Simulation summary

cubic KBaN (F-43m) / HSE06 hybrid DFT / calculated band-gap energy: 1.27 eV
Rb2LiYBr6 elpasolite / DD-r2SCANH with spin-orbit coupling / calculated band-gap energy: 6.78 eV
Li6Zr2Pt4Cd3 (I4/mmm), wavelength: 633, thickness: 10 / PBEsol, from the optical spectrum / plasma frequency of the conduction electrons: 5.31 eV
hexagonal Ta2NiBe3 (P63/mmc) / r2SCAN meta-GGA / largest local moment: 0.41 μB / magnetization: 0.26 T / abs(P(EF)): 7 % / min(E_non-FM) − EFM: 8.9 meV per magnetic atom
3C-carborundum, -1% uniaxial strain along [110] / PET-OMat-S (machine-learned potential) / E_strained − E_unstrained: 1.591 meV atom⁻¹ / uniaxial normal stress (compression negative): -4.769 GPa
monoclinic NiMo2O7 (P21) / r2SCAN meta-GGA / formation energy from the elements: -1.85 eV/atom
hexagonal lithium iodide / DFT (PBEsol) (remark: without LO-TO splitting) / highest-frequency Γ mode without LO–TO splitting: 306 cm^-1 [experimental value: LiI (Fm-3m): highest zone-centre phonon = 144 cm⁻¹ (film, far-infrared transmission)]
tetragonal SrNiSi (P4/nmm) / r2SCAN+rVV10 / mass density: 4.18 g/cm3 / decomposition energy (negative if stable): 40 meV atom⁻¹ / E_coh: 4.40 eV/atom / electronic DOS g(EF): 0.54 per eV per atom
MnNbO3 (Im-3) / r2SCAN meta-GGA / V/N: 11.5 Å^3/atom
Bi2TeSe2 (P3m1) / r2SCAN+rVV10 / mass density: 7.35 g/cm3 / decomposition energy (negative if stable): 9 meV atom⁻¹ / E_coh: 2.98 eV/atom [experimental value: Bi2TeSe2 (tetradymite structure, R-3m): density = 7.94 g/cm³ (from X-ray cell)]
KNbTe2 (P-6m2) / r2SCAN+rVV10 / magnetization M: 0.00 μ_B/atom
monoclinic KLiZnO2 (C2/m) / r2SCAN meta-GGA / mass density: 3.75 g/cm3 / decomposition energy (negative if stable): -29 meV atom⁻¹ / E_coh: 3.63 eV/atom